DFT results

formula & space group & functional & result & observed \\
\hline
Rb6PdGe2S8 & C2/m & HSE06 & computed least direct gap 2.85 eV; computed band gap with spin-orbit coupling 2.73 eV & - \\
PdSeS & P21 & HSE06 & computed least direct gap 1.63 eV & PdSeS (alloy, Pbca): band gap = 0.65 eV \\
ZnSnSbP & Cc & HSE06 & computed least direct gap 0.93 eV; computed band gap with spin-orbit coupling 0.85 eV; computed least direct gap with spin-orbit coupling 0.85 eV & - \\
Li3Bi2NpSe6 & C2/m & HSE06 & computed least direct gap 2.28 eV & - \\
Rb3Mg2CdF9 & P-3m1 & HSE06 & computed least direct gap 7.76 eV; computed band gap with spin-orbit coupling 7.67 eV & - \\
K2SrFeO4 & I-4 & r2SCAN+U & computed least direct gap 1.84 eV & - \\
ZnNiB2O5 & P-1 & HSE06 & computed least direct gap 5.57 eV; density 4.37 g/cm³; energy above competing phases 41 meV/atom & - \\
Ba2CaO3 & Fddd & HSE06 & computed least direct gap 3.51 eV & - \\
NaH (sodium hydride) & P63/mmc & HSE06 & computed least direct gap 5.56 eV & - \\
C6H8Cl3NO & P21/c & HSE06 & computed least direct gap 4.71 eV; computed band gap with spin-orbit coupling 4.62 eV & - \\
La2Ti4O11 & C2/c & GW (G0W0@r2SCAN) & computed least direct gap 5.26 eV; quasiparticle weight at valence top 0.75; quasiparticle weight at conduction bottom 0.74; computed band gap with spin-orbit coupling 5.22 eV; computed least direct gap with spin-orbit coupling 5.26 eV & - \\
Li5CuF8 & R-3m & HSE06 & computed least direct gap 3.70 eV & - \\
ZnAl2SnP4 & I-4 & HSE06 & computed least direct gap 2.16 eV & - \\
Cs2UI4F2 & C2/m & HSE06 & computed least direct gap 3.40 eV & - \\
SrCa2Bi2 & P-3m1 & HSE06 & computed least direct gap 1.44 eV; computed band gap with spin-orbit coupling 1.08 eV; computed least direct gap with spin-orbit coupling 1.08 eV & - \\
BiScO4 & Cmmm & HSE06 & computed least direct gap 1.80 eV; computed band gap with spin-orbit coupling 1.85 eV & - \\
Ba2YAlSe5 & P-1 & HSE06 & computed least direct gap 2.82 eV; computed band gap with spin-orbit coupling 2.44 eV & - \\
Nb2MoO8 & P1 & HSE06 & computed least direct gap 3.80 eV; computed band gap with spin-orbit coupling 3.30 eV & - \\
La2CoAlO6 & R-3 & HSE06 & computed least direct gap 3.99 eV; computed band gap with spin-orbit coupling 3.98 eV & - \\
Li2GdSiN3 & C2/m & HSE06 & computed least direct gap 3.35 eV; computed band gap with spin-orbit coupling 3.13 eV & - \\
Rb2UPuSe4 & P2/m & HSE06 & computed least direct gap 0.83 eV & - \\
Ag2Zr(PO4)2 & P-3 & HSE06 & computed least direct gap 4.91 eV & - \\
Bi3ScO6 & R-3 & HSEsol & computed least direct gap 3.56 eV; computed band gap with spin-orbit coupling 3.18 eV; density 8.15 g/cm³; energy above competing phases 65 meV/atom & - \\
YBi2SbTe6 & C2/m & r2SCAN+rVV10 & computed least direct gap 0.71 eV & - \\